Calculated properties

At the HSE06+SOC level, the bismuth magnesium telluride Bi2MgTe4 (space group #166) shows a thermoelectric power of the undoped crystal at 300 K with density-of-states scattering of -194 μV K⁻¹, a thermoelectric power of the undoped crystal at 600 K with density-of-states scattering of -136 μV K⁻¹ and a thermoelectric power of the undoped crystal at 900 K with density-of-states scattering of -100 μV K⁻¹.
At the HSE level, Sr2CN2BrI (space group #8) (keeping the Ba2CN2BrI lattice) shows a theoretical energy band gap of 4.53 eV.
According to r²SCAN, the calcium zirconium nitride CaZr2N3 (space group #71) has a Zr quadrupolar coupling magnitude of 31.5 MHz and a position of the highest-frequency peak in the zirconium NQR spectrum of 9.32 MHz.
At the r2SCAN+rVV10 level, the magnesium zinc telluride MgZnTe2 (space group #31) (remark: without LO-TO splitting) shows a highest optical phonon frequency at Γ of 278 cm^-1.
At the r²SCAN level, a random alloy of Al3.778Bi0.222C3 (space group #166) (remark: The cell didn't keep the structure that is given, since its atoms moved up to 1.0 Å from their sites, so its values are those of a distorted form) shows a formation energy of -0.03 eV atom⁻¹.
According to r²SCAN, the (100) surface of Zn2GaO2N (space group Cmc21) (ending in ZnO over GaN, from the bulk band edges) has an E_vac − E_VBM of 5.83 eV.
According to HSE06+SOC, the interface of In0.5Al0.5As0.875P0.125 with InxGa1−xAs (x = 0.0625) on a (001) In0.9375Ga0.0625P substrate has a CBO (second layer relative to the first layer) of -0.373 eV, a VBO (first layer relative to the second layer) of -0.467 eV, a theoretical energy gap of the first layer of 1.55 eV and a theoretical energy gap of the second layer of 0.715 eV.
At the r²SCAN level, Cu3GeSe2S2 (space group #42) shows an electron occupation of the 3d subshell per copper atom of 9.7, a mean energy of the filled copper 3d states measured from the Fermi level of -2.22 eV, an electron occupation of the 4s subshell per germanium atom of 1.3, a mean energy of the filled germanium 4s states measured from the Fermi level of -10.11 eV, an electron occupation of the 4p subshell per germanium atom of 2.2 and an electron occupation of the 4p subshell per selenium atom of 4.6.
According to DD-RSH-CAM, N on O's site in Ba2ZnGe2O7 (space group P-421m) (site 2c at 0 0.5 0.84) has an ε(3+/2+) − Ev of 1.28 eV, an Ec − ε(3+/2+) of 5.96 eV, an acceptor ionization energy (0/−) of 3.83 eV and an Ec − ε(0/−) of 3.41 eV.
According to r2SCAN+U, MnTa3(PO4)6 (space group P1) has an effective density of states in the valence band at 300 K of 5e+20 cm⁻³, an energy separation to the next valence band of the same spin of 1.03 eV and an absolute energy difference between the majority- and minority-spin VBMs of 1.08 eV.
According to r2SCAN+rVV10, RaTeSe2 (space group #6) has a Vzz at the Ra nucleus of -4.27 ×10²¹ V/m², a (Vxx − Vyy)/Vzz at the Ra site of 0.15, a Vzz at the Te nucleus of -82.2 ×10²¹ V/m² and a (Vxx − Vyy)/Vzz at the Te site of 0.00.
According to r2SCAN+SOC, BaAuZn2Sn intermetallic (space group #107) has a density of electronic states g(E) within roughly 0.2 eV on either side of the Fermi level of 0.372 states/eV per atom.
At the r2SCAN+SOC level, Cs2LiScBi2 intermetallic (space group #72) shows an Eg (r2SCAN+SOC) of 0.98 eV.
According to r²SCAN, SrCa2BN3 (space group #123) has an average Bader volume per Sr atom of 16.7 Å3, an average Bader volume per Ca atom of 14.0 Å3, an average Bader volume per B atom of 3.9 Å3 and an average Bader volume per N atom of 20.7 Å3.
At the r2SCAN+rVV10 level, Ba6TeSe5 (space group C2/m) (at 600 K) shows a κ_lat of 2.3 W m-1 K-1, a lattice contribution to thermal conductivity in the isotopically pure limit of 2.3 W m-1 K-1, a lattice thermal conductivity κL for 100 nm grains of 1.8 W m-1 K-1, a phonon thermal diffusivity Dph of 2.0 mm²/s, an isochoric heat capacity Cv of 1.11 MJ/(m³ K) and a heat-capacity-weighted phonon–phonon linewidth in per cent of frequency of 2.9.
According to GGA-PBEsol, LiAlTe2O8 (space group #12) (keeping the LiAlSe2O8 lattice) (remark: without LO-TO splitting) has a highest optical phonon frequency at Γ of 856 cm^-1.
At the r²SCAN level, NiSi3P4 (space group #121) (at 300 kelvin) shows a 3rd-order/2nd-order force ratio in percent for thermal displacements with classical statistics of 15, a percent 4-phonon contribution to τ⁻¹ of heat-carrying phonons of 4 and a percentage of lattice thermal conductivity from wave-like tunnelling of 0.00.
At the MACE-MPA-0 (machine-learned potential) level, VFe2NiPt intermetallic (space group #13) (2:2 superlattice) shows a volume of 12.6 Å3/atom.
According to r2SCAN+rVV10, K3U3GeS8 (space group R-3m) has a Vzz at the K nucleus of -1.63 ×10²¹ V/m², a (Vxx − Vyy)/Vzz at the K site of 0.51, a K quadrupolar coupling magnitude of 2.38 MHz, a position of the highest-frequency peak in the potassium NQR spectrum of 1.24 MHz, a Vzz at the Ge nucleus of -1.92 ×10²¹ V/m² and a (Vxx − Vyy)/Vzz at the Ge site of 0.00.
According to HSE, Zn-site Li adjacent to a vacant Zn site (Li(Zn)–Va(Zn)) in zinc blende ZnSe (remark: Li_Zn–v_Zn can rearrange into a lower defect; the host may rearrange around v_Zn(+1)) has a complex binding energy (isolated defects minus complex) for EF at the VBM of 0.65 eV.
At the SOGGA level, AgAl (space group Pmma) shows a volume of 15.9 Å3/atom. As measured, AgAl (R-3m) has a volume of 17.18 Å³/atom (diffraction).
According to r2SCAN+rVV10 with HSE06 band edges, Zn-site Fe (Fe(Zn)) in cesium terbium zinc selenide CsTbZnSe3 (space group #63) (at the chemical potential limit most favorable to the defect) has a midgap formation energy of 0.23 eV.
According to r²SCAN, Ag2Mg2SeO6 (space group C2/m) has a stiffness matrix element C11 of 208 GPa, a stiffness matrix element C12 of 57.6 GPa, a stiffness matrix element C13 of 27.2 GPa, a stiffness matrix element C22 of 198 GPa, a stiffness matrix element C23 of 28.6 GPa and a stiffness matrix element C33 of 249 GPa.
According to r²SCAN, Pt3In2Sn intermetallic (space group #63) has a colour parameter L* of 79, a CIELAB red-green coordinate a* of 3, a CIELAB b* of 10 and a CIELAB chroma of 10.
According to r²SCAN, HfPt4Zn2In intermetallic (space group #123) has a real part of the relative permittivity at 633 nm of 3.2 and an ε2 at 633 nm of 17.
At the PBEsol+SOC level, ZrAgSn2 (space group P4/nmm) shows a resistivity ρ at 300 K of 30.0 μΩ-cm.
According to r²SCAN, LaY3Rh4 intermetallic (space group #166) has a Vzz at the La nucleus of 0.40 ×10²¹ V/m², a (Vxx − Vyy)/Vzz at the La site of 0.00, a La quadrupolar coupling magnitude of 2.00 MHz and a position of the highest-frequency peak in the lanthanum NQR spectrum of 0.428 MHz.
According to r²SCAN, the calcium lanthanum gallium oxide Ca2LaGaO (space group #123) has a Vzz at the Ca nucleus of -2.93 ×10²¹ V/m², a (Vxx − Vyy)/Vzz at the Ca site of 0.32, a Ca quadrupolar coupling magnitude of 2.89 MHz, a position of the highest-frequency peak in the calcium NQR spectrum of 0.613 MHz, a Vzz at the La nucleus of -3.91 ×10²¹ V/m² and a (Vxx − Vyy)/Vzz at the La site of 0.00.
At the r2SCAN+U+rVV10 level, Mn3SnCl8 (space group R-3m) shows an unsigned on-site spin magnetic moment (Mn, w/ SOC) of 4.51 Bohr magnetons.
At the r2SCAN+SOC level, electrons in MgPt(BO3)2 (space group #148) shows a thermoelectric power (TEP) at 600 K with doping of 1e+18 per cubic centimetre of -842 μV K⁻¹, a thermoelectric power (TEP) at 600 K with doping of 1e+19 per cubic centimetre of -643 μV K⁻¹, a thermoelectric power (TEP) at 600 K with doping of 1e+20 per cubic centimetre of -445 μV K⁻¹ and a thermoelectric power (TEP) at 600 K with doping of 1e+21 per cubic centimetre of -246 μV K⁻¹.
According to r²SCAN, the silver bismuth platinum sulfide AgBiPtS3 (space group #19) has a Vzz at the Ag nucleus of -6.22 ×10²¹ V/m², a (Vxx − Vyy)/Vzz at the Ag site of 0.39, a Vzz at the Bi nucleus of -36.6 ×10²¹ V/m², a (Vxx − Vyy)/Vzz at the Bi site of 0.79, a Bi quadrupolar coupling magnitude of 373 MHz and a position of the highest-frequency peak in the bismuth NQR spectrum of 58.9 MHz.
According to r²SCAN, the indium chromium sulfide InCrS2 (space group #8) has a formation energy of -0.80 eV atom⁻¹.